Computed values

vdW-DF3-opt1 gives cubic MoHgBa₂O₆ in Fm3̄m a bulk modulus of 127 GPa.

PBEsol gives CaLa2Ga3 in P4/mmm a bulk modulus of 52 GPa.

PET-MAD-S 1.6 (machine-learned potential) gives Zn4Te2SSe in Cm a bulk modulus of 55 GPa.

PET-OMAD-S+D3(BJ) (machine-learned potential) predicts that K5AuCl4 in C2/m has a bulk modulus of 22 GPa.

r²SCAN+rVV10 predicts that tetragonal Ca₃BN₃ in P4/mmm has a bulk modulus of 90 GPa.

r2SCAN predicts that tetragonal Au₃Ca₅ in I4/mcm has a bulk modulus of 42 GPa.

r²SCAN+U+rVV10 predicts that orthorhombic Ti₂FeCsO₆ in Immm has a bulk modulus of 80 GPa.

r2SCAN gives hexagonal ScY₅ in P6̄2m a bulk modulus of 44 GPa.

PBEsol predicts that triclinic Ag₂BeSiTe₃S in P1 has a bulk modulus of 58 GPa.

rev-vdW-DF2 gives orthorhombic Mg₁₀Si₃O₁₈H₄ in Pnn2 a bulk modulus of 142 GPa. In the lab, Mg10Si3O18H4 (superhydrous phase B, Pnnm) shows a bulk modulus of 132 GPa (isothermal, P-V-T fit with K' fixed at 5.8, Au pressure scale, in situ X-ray diffraction).

r2SCAN predicts that tetragonal Co₈V in I4/mmm has a bulk modulus of 198 GPa.

r2SCAN predicts that hexagonal PbSr₃O in P6₃/mmc has a bulk modulus of 37 GPa.

r²SCAN+rVV10 gives tetragonal Sr₃P₂ in I4̄2d a bulk modulus of 38 GPa.

r2SCAN predicts that trigonal In₂Nb₃ZrC₂ in P3m1 has a bulk modulus of 160 GPa.

r2SCAN gives orthorhombic In₄PtCa in Cmcm a bulk modulus of 67 GPa.

r2SCAN predicts that monoclinic NiSc₂Si in P2₁/m has a bulk modulus of 101 GPa.

r²SCAN+U gives quadruple perovskite Fe₄Cu₃ErO₁₂ a bulk modulus of 213 GPa.

r²SCAN+U gives monoclinic V₂HgO₆ in C2/m a bulk modulus of 33 GPa.

r²SCAN+rVV10 predicts that monoclinic CsCeBO₆C in P2/c has a bulk modulus of 63 GPa.

r2SCAN predicts that tetragonal Sc₂P in P4/nmm has a bulk modulus of 98 GPa.

PBEsol gives orthorhombic PbF₂ a bulk modulus of 51 GPa. As measured, it has a bulk modulus of 47 GPa (cotunnite type, orthorhombic, high-pressure synchrotron powder XRD).

r2SCAN gives orthorhombic IrCoMnV in Pmmm a bulk modulus of 218 GPa.

r2SCAN predicts that BaBiHf7O16 in P1 has a bulk modulus of 181 GPa.

r²SCAN+rVV10 predicts that Rb2Li2ZrTe4 in C222 has a bulk modulus of 16 GPa.